Simulation summary

At the RPBE level, Zn(OH)F in P3m1 (compare: structure) shows a volume in RPBE of 11.43 Å³ per atom and a formation energy in RPBE of -1.499 eV per atom. Experiment gives Zn(OH)F (Pnma) a volume of 9.38 Å³/atom (diffraction). According to RPBE, LiCo2Ge in Fm-3m (compare: mixture) has a volume in RPBE of 11.29 Å³ per atom and a formation energy in RPBE of -0.162 eV per atom. Experimentally, LiCo2Ge (Fm-3m) has a volume of 11.41 Å³/atom (diffraction). According to RPBE, Cs2PdBr5 in I4/mmm (compare: elements) has a volume in RPBE of 45.12 Å³ per atom and a formation energy in RPBE of -1.095 eV per atom. At the RPBE level, HfZr3 in Pm-3m (compare: mixture) shows a volume in RPBE of 23.65 Å³ per atom and a formation energy in RPBE of 0.052 eV per atom. According to RPBE, LuY2BeB5 in Amm2 (compare: mixture) has a volume in RPBE of 12.70 Å³ per atom and a formation energy in RPBE of -0.460 eV per atom.